Calculated properties

Calculations on ZnAl2Se4 [#38] (compare: structure) with PBEsol yield a volume in PBEsol of 23.58 Å³ per atom and a formation energy in PBEsol of -0.754 eV per atom. In experiments on ZnAl2Se4 (I-4), the volume is 23.58 Å³/atom (diffraction).